Calculated properties

FeH6K2Na (space group C2/c) was studied in r²SCAN, where its nearest neighbours (Fe–H) equals 1.62 Å, its nearest neighbours (Na–H) equals 2.34 Å and its nearest neighbours (K–H) equals 2.76 Å.

Within an estimate of Ce³⁺'s light (r²SCAN+U ΔSCF and a learned potential's force constants, scaled to measurement), Gd2Si2O7 (space group P21/c) is found to have an estimated energy of Ce³⁺'s 5d-4f emission of 3.16 eV.

MgSn4Te5 (space group R-3m) was studied in r²SCAN+rVV10, where its colour CIELAB (L*) equals 84, its colour CIELAB (a*) equals 5, its colour CIELAB (b*) equals -1 and its colour CIELAB (C*) equals 5.

Within r²SCAN, NbCoRu2 (space group P4/mmm) is found to have a states at the Fermi level per eV per atom of its element (Nb 4d) of 0.42, a states at the Fermi level per eV per atom of its element (Co 3d) of 0.90 and a states at the Fermi level per eV per atom of its element (Ru 4d) of 0.93.

Ag2MgSe4Zr (space group I-4) (+2.4% (001) biaxial strain) was studied in M06-SX, where its mean electron mass equals 0.66 m_e.

Within HSE06, Cs2O4Ru (space group Pnma) is found to have a theoretical least direct gap of 2.70 eV.

Within r²SCAN+D3(BJ)-ATM, the (1 0 0) Ba4ClSbTe2 surface (space group I4/mmm) (13.7 Å thick film) is found to have a surface electron affinity of 2.37 eV.

CoFeY (space group Imma) was studied in r²SCAN, where its magnetisation equals 0.75 T and its spin polarisation at Fermi level equals -40 %.